| crystal | symmetry | case | method | remark | calculated energy gap [eV] | experimental value |
|---|---|---|---|---|---|---|
| MoCr7 | I4/mmm | +2% biaxial strain in the (001) plane, other dimensions held | DFT-r2SCAN | - | 0.00 | - |
| In3Al2Sb5 | I-4m2 | - | MS-PBEl | - | 0.41 | - |
| triclinic C₈H₅Br₃FNO | No. 2 | - | r2SCAN+rVV10 | - | 2.79 | - |
| tetragonal Sr₂YCu₂CrO₈ | No. 123 | - | r2SCAN+U | - | 0.29 | - |
| GeBiSbTe₄ | - | free-standing 2D crystal | sX-LDA | - | 0.38 | - |
| monoclinic BaSrCoGe | No. 6 | 1/1 SL | vdW-DF2 | - | 0.00 | - |
| Sr3V2O8 | R-3m | +1.5% biaxial strain in the (10-10) plane | r2SCAN-L | - | 3.72 | unstrained Sr3V2O8 (R-3m): band gap 3.75 eV (powder, UV-vis diffuse reflectance) |
| tetragonal Fe₂NiPdN | No. 123 | - | DFT-r2SCAN | - | 0.00 | - |
| monoclinic Hg₂P₃Cl | No. 15 | - | DFT-HSE06 | - | 1.74 | - |
| cubic Ag₃Sn₂Si₃P₆ | No. 217 | - | GW (G0W0 from r2SCAN) | - | 0.55 | - |
| orthorhombic C₅H₈N₂S | No. 63 | - | DFT-HSE06 | - | 4.13 | - |
| pyrite-type GeN2 | Pa-3 | -2% uniaxial strain along [111] | r2SCANh | - | 3.94 | - |
| triclinic C₅H₁₀N₁₀O₂ | No. 2 | - | DFT-HSE06 | - | 4.58 | - |
| tetragonal Cd₄MnSe₅ | No. 82 | - | DFT-HSE06 | - | 1.82 | - |
| cubic La₇AgMn₈O₂₄ | No. 221 | - | DFT-HSE06 | - | 0.00 | - |
| monoclinic AuInSe₂ | No. 5 | - | DFT-HSE06 | - | 2.23 | - |
| hexagonal HfMo₂ | No. 194 | - | r2SCAN+rVV10 | - | 0.00 | HfMo2 (hP24 (Ni2Mn type), P63/mmc): band gap 0 eV (a metal, no gap) |
| monoclinic Rb₄MgCdSn₂ | No. 12 | - | DFT-HSE06 | - | 0.53 | - |
| rhombohedral KNa₂Sb | No. 160 | - | r2SCAN50 | - | 2.38 | KNa2Sb (cubic, AlCu2Mn type, Fm-3m): band gap 1.0 eV (p-type) |
| hexagonal CdGa₂Bi₂Se | No. 186 | - | r2SCAN+rVV10 | without spin-orbit coupling | 0.00 | - |
| tetragonal V₂NbGa₂ | No. 127 | -0.8% axial strain in the [110] direction | r2SCAN+SOC | - | 0.00 | - |
| monoclinic POBr₂F | No. 14 | - | HSE06+D3 | - | 5.54 | - |
| rhombohedral TlAsO₃ | No. 148 | - | G0W0 with spin-orbit coupling | - | 4.32 | - |
| rhombohedral AgAl₅S₈ | No. 166 | - | r2SCAN+rVV10 | - | 1.57 | - |
| orthorhombic Zr₂Rh₅As | No. 55 | - | DFT-HSE06 | - | 0.00 | - |
| orthorhombic Sr₂AgNpS₅ | No. 36 | - | DFT-HSE06 | - | 0.81 | - |
| rock-salt MgO | - | - | HSE06+D3(BJ) | - | 6.39 | band gap 7.8 eV |
| ZrSSe | Pnma | - | DD-RSH-CAM | - | 1.42 | ZrSSe (alloy, P-3m1): band gap 1.32 eV (optical absorption) |
| monoclinic Ta₄Mo₃ | No. 12 | (100) surface, 5.1 Å slab | DFT-HSE06 | - | 0.00 | - |
| tetragonal Ta₂Se | No. 129 | - | BEEF-vdW | - | 0.00 | band gap 0 eV (a metal, no gap) |
| tetragonal Cs₃Cd₂Br₇ | No. 139 | - | r2SCAN+rVV10 | - | 2.19 | - |
| monoclinic KAcO₂ | No. 14 | - | r2SCAN+rVV10 | - | 3.21 | - |